Calculated properties

Pd3CaO4 (Pm-3n, #223) | r²SCAN | volume per atom: 12 Å3/atom; vs experimental value: volume 11.86 Å³/atom (diffraction)
hcp elemental cadmium | r²SCAN | lowest ω_opt(Γ) (< 0 if imaginary): 35.29 cm⁻¹
WTe2 (Pmn21), sheet, 2 layers | r2SCAN+D3(BJ) | cleavage energy: 0.4 J/m²
InMgSr (Pnma, #62) | r2SCAN, for the best-conducting or the mean polarisation | lowest plasmon energy (best-conducting or mean polarization): 10.65 eV
PtBaSb (P63/mmc, #194) | phonons alone in r2SCAN, at 300 K | r2SCAN electron mean free path at 300 K: 3.2 nm
AlBaGe (P-6m2, #187) | r2SCAN+rVV10 | density: 4.67 g/cm³ | energy relative to competing phases: -18 meV/atom | cohesive energy: 3.93 eV per atom | electronic DOS g(EF): 0.46 per eV per atom
Ni2EuAs2 (I4/mmm, #139) | r²SCAN | theoretical band gap: 0.0 eV
Nb2MoRu (P4/mmm) | LDA | density of states within about 0.2 eV of the Fermi energy: 0.465 states/eV per atom | mean magnitude of the group velocity on the Fermi surface: 4.117 10⁵ m/s
MoO2Cl2 (Fmm2) | PBE | volume per atom: 24 Å3/atom
BiTh2ON (Cccm) | r2SCANh | ΔHf: -2.4 eV per atom
Cu7O8 (Immm, #71) | r²SCAN | density: 5.21 g/cm³ | cohesive energy: 3.99 eV per atom | electronic DOS g(EF): 0.181 per eV per atom
Al2Ga4O9 (C2/m, #12) | r2SCAN, averaged at 300 K | average effective mass of holes: 5.60 mₑ
ordered InP0.75Sb0.25 (I-42m, #121) | GFN1-xTB (tight binding) | arithmetic mean of the Voigt and Reuss shear moduli: 18.37 GPa | E_VRH: 50.22 GPa | elastic stiffness coefficient c11: 80.53 GPa | elastic stiffness coefficient c12: 54.57 GPa | elastic stiffness coefficient c13: 54.62 GPa | elastic stiffness coefficient c33: 78.59 GPa
AlAuMo (P4122, #91) | r²SCAN | ΔHf: 0.0 eV per atom
Ni2ThP2 (Pnma, #62) | r²SCAN | volume per atom: 16 Å3/atom
EuCN2 (Pnma) | PBEsol | energy to promote an f electron to empty band states (Hubbard-I limit): 2.2 eV